According to r2SCAN meta-GGA, Mg4Rh3Pt (I4/mmm) has an energy above hull (E$_{hull}$) of 1 meV/atom, a crystal binding energy relative to isolated atoms of 4.21 eV per atom, a DOS at the Fermi level of 0.41 per eV per atom, a γ$_{bare}$ of 7.68 mJ/(mol K²), a crystal density of 8.39 g/cm³ and a SOC-corrected formation energy of -0.589 eV per atom.
At the r2SCAN meta-GGA level, ScFePt2 (P4/mmm) shows an energy above hull (E$_{hull}$) of 69 meV/atom, a crystal binding energy relative to isolated atoms of 5.86 eV per atom, a DOS at the Fermi level of 0.34 per eV per atom, a γ$_{bare}$ of 3.24 mJ/(mol K²), a crystal density of 13.26 g/cm³ and a SOC-corrected formation energy of -0.826 eV per atom.
As measured, RuO2 (P42/mnm) has a Sommerfeld coefficient of 5.13 mJ/(mol K²) (from 1.1 to 10 K, from the heat capacity, on a single crystal). According to PBEsol+DMFT, rutile-type RuO$_2$ (+2.25% shear strain between [100] and [001]) has an electronic specific-heat coefficient γ of 14.094 mJ/(mol K²).
At the r²SCAN+U level, EuVF6 (R-3) shows an energy above hull (E$_{hull}$) of 35 meV/atom, a DOS at the Fermi level of 0.61 per eV per atom, a γ$_{bare}$ of 11.52 mJ/(mol K²) and a crystal density of 4.26 g/cm³.
According to r2SCAN meta-GGA, NaP (P212121) has a vibrational entropy S$_{vib}$ at T = 50 K of 6.2 J/(mol K), a vibrational entropy S$_{vib}$ at T = 100 K of 20.2 J/(mol K), a vibrational entropy S$_{vib}$ at T = 200 K of 44.8 J/(mol K), a vibrational entropy S$_{vib}$ at T = 298 K of 62.2 J/(mol K), a vibrational entropy S$_{vib}$ at T = 600 K of 95.6 J/(mol K) and a vibrational entropy S$_{vib}$ at T = 1000 K of 120.6 J/(mol K).
At the r²SCAN+rVV10 level, Ba$_2$Pd$_2$Bi$_3$ (Cmcm) shows an energy above hull (E$_{hull}$) of 98 meV/atom, a crystal binding energy relative to isolated atoms of 3.72 eV per atom, a DOS at the Fermi level of 0.37 per eV per atom, a γ$_{bare}$ of 6.09 mJ/(mol K²), a crystal density of 8.98 g/cm³ and a SOC-corrected formation energy of -0.703 eV per atom.
At the r2SCAN meta-GGA level, Sc$_3$FeB$_7$ (Cmcm) shows an energy above hull (E$_{hull}$) of 15 meV/atom, a crystal binding energy relative to isolated atoms of 6.25 eV per atom, a DOS at the Fermi level of 0.24 per eV per atom, a γ$_{bare}$ of 6.4 mJ/(mol K²) and a crystal density of 4.15 g/cm³.
At the PBEsol+DMFT level, RuB (Immm) shows an electronic specific-heat coefficient γ of 1.602 mJ/(mol K²).
According to PET-MAD, harmonic, at constant volume, on a structure that the potential relaxed and DFT didn't, Ta$_3$Bi$_5$ (Pmma) has a harmonic phonon heat capacity at 298 K calculated with a machine-learned potential of 196.0 J/(mol K).
When FeGe (cubic B20, P213) is measured, the heat capacity is 51.7 J/(mol K) (single crystal, 298 K, heat-pulse calorimetry). At the r2SCAN meta-GGA level, monoclinic FeGe shows a C$_V$ at 50 K of 11.6 J/(mol K), a C$_V$ at 100 K of 29.4 J/(mol K), a C$_V$ at 200 K of 42.8 J/(mol K), a C$_V$ at 298 K of 46.4 J/(mol K), a C$_V$ at 600 K of 49.0 J/(mol K) and a C$_V$ at 1000 K of 49.6 J/(mol K).
At the r2SCAN meta-GGA level, Tb$_3$Pd$_7$P$_4$ (C2/m) shows an energy above hull (E$_{hull}$) of 1 meV/atom, a DOS at the Fermi level of 0.54 per eV per atom, a γ$_{bare}$ of 17.9 mJ/(mol K²) and a crystal density of 9.59 g/cm³.
At the r²SCAN+rVV10 level, Ta$_{0.62}$Nb$_{0.24}$La$_{0.14}$O$_{2.36}$ glass (remark: a learned potential made the glass) shows a vibrational entropy S$_{vib}$ at 300 K of 2.51 k_B per atom and a zero-point energy of 69.7 meV/atom.
At the r2SCAN meta-GGA level, V$_6$WRh (Cmmm) shows an energy above hull (E$_{hull}$) of 18 meV/atom, a crystal binding energy relative to isolated atoms of 5.38 eV per atom, a DOS at the Fermi level of 0.79 per eV per atom, a γ$_{bare}$ of 14.96 mJ/(mol K²), a crystal density of 9.09 g/cm³ and a SOC-corrected formation energy of -0.198 eV per atom.
At the r2SCAN meta-GGA level, Sr$_3$AuAl$_3$Si$_2$ (P-62m) shows an energy above hull (E$_{hull}$) of 89 meV/atom, a crystal binding energy relative to isolated atoms of 3.67 eV per atom, a DOS at the Fermi level of 0.15 per eV per atom, a γ$_{bare}$ of 3.15 mJ/(mol K²), a crystal density of 4.80 g/cm³ and a SOC-corrected formation energy of -0.470 eV per atom.
According to r²SCAN, harmonic, at constant volume, Sr$_2$YTaO$_6$ (P2$_1$/c) has a lattice specific heat at 298 K in the harmonic approximation (r2SCAN) of 204 J/(mol K).
At the r²SCAN+U level, YVO$_3$ (P6$_3$cm) shows a vibrational entropy S$_{vib}$ at T = 50 K of 3.5 J/(mol K), a vibrational entropy S$_{vib}$ at T = 100 K of 18.0 J/(mol K), a vibrational entropy S$_{vib}$ at T = 200 K of 57.0 J/(mol K), a vibrational entropy S$_{vib}$ at T = 298 K of 92.5 J/(mol K), a vibrational entropy S$_{vib}$ at T = 600 K of 168.5 J/(mol K) and a vibrational entropy S$_{vib}$ at T = 1000 K of 230.0 J/(mol K).
At the PBEsol+DMFT level, Ni$_5$Ag (P4/mmm) shows an electronic specific-heat coefficient γ of 128.28 mJ/(mol K²).
According to r2SCAN meta-GGA, Y$_4$Ir$_2$Ag (R-3m) has an energy above hull (E$_{hull}$) of 18 meV/atom, a crystal binding energy relative to isolated atoms of 5.49 eV per atom, a DOS at the Fermi level of 0.64 per eV per atom, a γ$_{bare}$ of 10.50 mJ/(mol K²), a crystal density of 8.61 g/cm³ and a SOC-corrected formation energy of -0.686 eV per atom.
According to r2SCAN meta-GGA, Eu3Ta2N6 (I4/mmm) has an energy above hull (E$_{hull}$) of 0.0 meV/atom, a crystal binding energy relative to isolated atoms of 6.07 eV per atom, a DOS at the Fermi level of 0.71 per eV per atom, a γ$_{bare}$ of 18.4 mJ/(mol K²), a crystal density of 9.39 g/cm³ and a SOC-corrected formation energy of -1.430 eV per atom.
According to PBEsol+DMFT, TaVC$_2$ (Pmmn) has an electronic specific-heat coefficient γ of 5.184 mJ/(mol K²).
According to r2SCAN meta-GGA, SrLa2Pd4As4 (Pmmm) has an energy above hull (E$_{hull}$) of 18 meV/atom, a crystal binding energy relative to isolated atoms of 4.54 eV per atom, a DOS at the Fermi level of 0.25 per eV per atom, a γ$_{bare}$ of 6.5 mJ/(mol K²) and a crystal density of 7.74 g/cm³.
According to DFT (PBEsol), Hf$_2$SiGeO$_8$ (I-4m2) has an average linear thermal expansion coefficient at 300 K of 2.661 ppm/K, a Grüneisen coefficient at a temperature of 300 K of 0.677, an isobaric heat capacity at 300 K of 211.3 J/(mol K) and a standard entropy at 298.15 K of 202.1 J/(mol K).
According to r2SCAN meta-GGA, VCoPt (Cmcm) has an energy above hull (E$_{hull}$) of 117 meV/atom, a crystal binding energy relative to isolated atoms of 5.36 eV per atom, a DOS at the Fermi level of 0.90 per eV per atom, a γ$_{bare}$ of 6.36 mJ/(mol K²), a crystal density of 12.81 g/cm³ and a SOC-corrected formation energy of -0.333 eV per atom.
According to PBEsol+DMFT, Co$_2$AlSn$_2$ (P-3m1) (-1% biaxial strain in the (10-10) plane) has an electronic specific-heat coefficient γ of 5.250 mJ/(mol K²).
At the r2SCAN meta-GGA level, Ca$_3$YAu$_4$ (Im-3m) shows an energy above hull (E$_{hull}$) of 41 meV/atom, a crystal binding energy relative to isolated atoms of 3.85 eV per atom, a DOS at the Fermi level of 0.64 per eV per atom, a γ$_{bare}$ of 12.08 mJ/(mol K²), a crystal density of 8.93 g/cm³ and a SOC-corrected formation energy of -0.851 eV per atom.
According to PBEsol+DMFT, PtNiAl$_2$ (Fm-3m) has an electronic specific-heat coefficient γ of 3.824 mJ/(mol K²).
At the r2SCAN meta-GGA level, BaPdGa3 (Cmcm) shows an energy above hull (E$_{hull}$) of 5 meV/atom, a crystal binding energy relative to isolated atoms of 3.55 eV per atom, a DOS at the Fermi level of 0.34 per eV per atom, a γ$_{bare}$ of 4.05 mJ/(mol K²) and a crystal density of 6.94 g/cm³.
At the r²SCAN, quasi-harmonic to first order, at constant pressure, with the electrons' part, if any level, Sc$_3$Se$_4$ (C2/m) shows a C$_p$(300 K) from r2SCAN of 168.7 J/(mol K).
At the PET-OMAD-S (machine-learned potential) level, Pd$_3$Hf (Pm-3m) shows an average linear thermal expansion coefficient at 300 K of 11.17 ppm/K, a Grüneisen coefficient at a temperature of 300 K of 2.290, an isobaric heat capacity at 300 K of 98.24 J/(mol K) and a standard entropy at 298.15 K of 146.68 J/(mol K).
According to r²SCAN+U, Ca$_3$FeRhO$_6$ (R-3c) has a C$_V$ at 50 K of 24 J/(mol K), a C$_V$ at 100 K of 91 J/(mol K), a C$_V$ at 200 K of 180 J/(mol K), a C$_V$ at 298 K of 220 J/(mol K), a C$_V$ at 600 K of 258 J/(mol K) and a C$_V$ at 1000 K of 268 J/(mol K).
According to r2SCAN meta-GGA, La$_3$Ni$_2$Ag$_4$ (C2/m) has an energy above hull (E$_{hull}$) of 70 meV/atom, a crystal binding energy relative to isolated atoms of 3.84 eV per atom, a DOS at the Fermi level of 0.64 per eV per atom, a γ$_{bare}$ of 13.68 mJ/(mol K²) and a crystal density of 7.82 g/cm³.
At the r2SCAN meta-GGA level, Nb$_{14}$RhPd (Cmmm) shows an energy above hull (E$_{hull}$) of 28 meV/atom, a crystal binding energy relative to isolated atoms of 6.34 eV per atom, a DOS at the Fermi level of 0.89 per eV per atom, a γ$_{bare}$ of 33.4 mJ/(mol K²) and a crystal density of 8.96 g/cm³.